Simulation summary

compound, symmetry, theory, remark, enthalpy of formation [eV/atom], experiment
Pb₂AuBr₃F₂, "Cmcm, no. 63", r2SCAN+rVV10, -, -1.40, -
delta-LiAlO₂, -, MACE-MPA-0 (machine-learned potential), -, -2.81, "LiAlO2 (P41212): formation enthalpy = -1190 kJ/mol, or -3.08 eV/atom (298 K, Kubaschewski's thermochemical tables)"
CeCo₃Al₆, "Pmma, no. 51", r²SCAN, -, -0.43, -
Ni₁₁P₂, "C2/m, no. 12", PBE, -, -0.24, -
Cs₂PbNiBr₆, "P6̄m2, no. 187", r²SCAN, -, -1.36, -
Co₃Pt₃Ni₂, "Pmm2, no. 25", LDA, doubtful: it includes the strain energy of another functional's geometry, -0.04, -
NaNdTiO4, P4/nmm, r²SCAN, -, -3.22, -
CaCAs₂, "R3̄m, no. 166", PBEsol, -, 0.33, -